Simulation summary

compound	space group	system	theory	remark	result	measured
Br$_{2}$Ga	No. 52	-	r2SCAN+rVV10 and r2SCAN	-	strongest infrared line 263 cm-1; strongest infrared line's intensity 62.4 km/mol; total infrared intensity 361 km/mol; highest polar longitudinal frequency 294 cm-1	-
Fe2Rh5Cu	I4/mmm	-	HSE06	-	calculated band gap 0.00 eV	-
RbAgSe	P63/mmc	-	r2SCAN+rVV10 shifted to the HSE06 gap	-	refractive index at long wavelengths 2.44; electronic permittivity 5.95; refractive index at 589 nm 2.51; birefringence at long wavelengths 0.581; birefringence at 589 nm 0.565; onset of direct absorption at 1 per μm 1.14 eV	-
Bi2MnS4	C2/m	(31-2) surface, ending in S over Bi, S and BiS2	r2SCAN	-	filled surface states above valence top 0.16 eV; tensile surface stress averaged over directions 0.4 N/m	-
NiSc	No. 62	-	r2SCAN	-	field gradient Vzz (Sc) -2.29 ×10²¹ V/m²; field gradient's asymmetry (Sc) 0.86; quadrupole coupling size (Sc) 12.2 MHz; highest NQR line (Sc) 2.41 MHz; field gradient Vzz (Ni) -4.29 ×10²¹ V/m²; field gradient's asymmetry (Ni) 0.22	-
C$_{14}$H$_{9}$I	No. 62	-	rVV10	-	hole mass (harmonic mean over directions) 2.939 m_e	-
NaAg2AcCl6	R3	-	HSE06	-	calculated band gap 3.96 eV	-
TaW$_{31}$	No. 225	-	r2SCAN	-	shear modulus 159 GPa; Young's modulus 409 GPa	-
AuInTb	No. 189	-	r2SCAN	-	absorption of a small sphere in water (400 to 700 nm) 15 μm²/μm³; absorption of a small sphere in water (700 to 1350 nm) 3.8 μm²/μm³	-
OZn	No. 160	-	PET-OMat-S (machine-learned potential)	-	volume 12.4 Å³/atom	OZn (P63mc): volume 11.90 Å³/atom (298 K, diffraction)
O$_{6}$OsRa$_{2}$Y	No. 225	-	PBEsol	not the ground state; doubtful: the moment doesn't fit the electron count, so bands are partly filled on this k-mesh	density of states within about 0.4 eV of the Fermi level 0.292 states/eV per atom; spin polarisation near the Fermi level 38.46 %; largest spin moment on one atom 1.372 μB	-
Bi2ZrS5	Cmcm	-	r2SCAN+rVV10	-	gap slope with pressure -79.8 meV/GPa; calculated gap slope with log volume 3.75 eV; calculated least direct gap slope with log volume 0.90 eV; hydrostatic bulk modulus 47.0 GPa	-
huntite-type Al$_{3}$B$_{4}$O$_{12}$Y	-	-	r2SCAN with HSE06 band edges	only lower bounds	p type limit above valence band 1.17 eV; n type limit below conduction band 1.72 eV	-
C12H8Hg2I4N6	P-1	-	r2SCAN+rVV10	-	energy above hull 293 meV/atom; cohesive energy 4.54 eV/atom; density 3.88 g/cm³; formation energy with spin-orbit coupling 0.064 eV/atom	-
AgF$_{6}$RbTi	No. 149	-	r2SCAN	-	energy above hull 33 meV/atom; cohesive energy 4.55 eV/atom; density 3.50 g/cm³	-
Cu$_{4}$MgNb$_{2}$Te$_{8}$	No. 119	temperature: 600, bands: hse06, carriers: holes, doping: 19	r2SCAN's bands fitted to HSE06's (with spin-orbit coupling)	-	band gap of the bands used, in HSE06 with spin-orbit coupling 1.40 eV	-
Cu$_{5}$Rh$_{3}$	No. 166	-	r2SCAN	-	unscreened plasma energy of free electrons 5.32 eV; least unscreened plasma energy over polarisations 4.90 eV; plasmonic quality −ε1/ε2 at 633 nm 0.70; sunlight absorbed by an opaque piece 27 %; daylight through a 10 nm film 20 %; width of hyperbolic range 0.00 eV	-
BeLuRbSe$_{3}$	No. 63	-	r2SCAN+rVV10 shifted to the HSE06 gap	-	refractive index at long wavelengths 2.26; electronic permittivity 5.09; refractive index at 589 nm 2.36; birefringence at long wavelengths 0.115; birefringence at 589 nm 0.155; Abbe number 15	-
F$_{6}$LaMo	No. 12	-	r2SCAN+U	-	Curie temperature 1.4 K; mean field temperature 1.9 K; Curie Weiss temperature 1.9 K; magnon bandwidth 0.61 meV; spin wave stiffness 1.3 meV Å²; exchange stiffness 0.01 pJ/m	-
a-Se$_{71}$Si$_{16}$As$_{13}$	-	-	r2SCAN+D3	a learned potential made the glass	calculated gap without tail states 1.972 eV	-
BaCa$_{3}$Sr$_{2}$	No. 123	+2% biaxial strain in the (100) plane, other dimensions held	HSE06	-	calculated band gap 0.00 eV	-
ZrSe2 on HfSeS	-	-	HSE06 with r2SCAN's spin-orbit shift	-	calculated lower sheet's gap 1.411 eV; calculated upper sheet's gap 1.075 eV	-
V2CdBr6	-	Ti substituting for V in a sheet, 1 in 10	r2SCAN+D3(BJ)	doubtful: it includes the strain energy of another functional's geometry	substitution energy -0.23 eV	-
ordered Cs$_{1.5}$Na$_{0.5}$ZnCl$_{4}$	No. 164	-	r2SCAN+rVV10	-	energy of formation -1.99 eV/atom	-